Calculated properties

* hexagonal W2BSi [#187], constrained to the W2CSi lattice: WC density of states within about 0.2 eV of the Fermi level 0.678 states/eV per atom, mean Fermi velocity 3.655 10⁵ m/s
* rock-salt zirconium(III) nitride: LDA density of states within about 0.2 eV of the Fermi level 0.317 states/eV per atom, mean Fermi velocity 10.59 10⁵ m/s, shear modulus (Hill average) 165.4 GPa, Young's modulus (Hill average) 415.7 GPa, elastic constant C11 618.6 GPa, elastic constant C12 117.4 GPa [experimental value: shear modulus = 157 GPa (cubic rocksalt), Young's modulus = 510 GPa (fcc), C11 = 471 GPa (rock salt), C12 = 88 GPa (rock salt)]
* rutile-type iridium(IV) oxide, under 4.5 GPa pressure: LDA density of states within about 0.2 eV of the Fermi level 0.456 states/eV per atom
* W3Nb [Pm-3m]: WC density of states within about 0.2 eV of the Fermi level 1.421 states/eV per atom, mean Fermi velocity 3.518 10⁵ m/s
* trigonal CaAl2Si2 [#164]: AM05 density of states within about 0.2 eV of the Fermi level 0.147 states/eV per atom
* tetragonal PdTi [#123], constrained to the PdCd lattice: AM05 density of states within about 0.2 eV of the Fermi level 1.523 states/eV per atom, mean Fermi velocity 3.259 10⁵ m/s
* MoIr3 [P63/mmc]: GGA-PBE density of states within about 0.2 eV of the Fermi level 0.587 states/eV per atom
* fcc palladium, uniaxially strained by +2.4% along [001], zero transverse strain: GGA-PBE density of states within about 0.2 eV of the Fermi level 2.305 states/eV per atom, mean Fermi velocity 2.698 10⁵ m/s, Drude plasma energy (mean over directions) 6.815 eV, Drude plasma energy (in the basal plane) 6.812 eV, Drude plasma energy (along c) 6.820 eV, resistivity times mean free path, ρλ (mean over directions) 4.404 10⁻¹⁶ Ω m² [experimental value: unstrained Pd (Fm-3m): plasma energy = 5.67 eV (from infrared Drude fit, optical), plasma energy = 5.46 eV (Drude fit by eye to infrared optical constants), plasma energy = 6.5 eV (crystalline, Drude range up to 0.16 eV, damping 0.16 eV, optical)]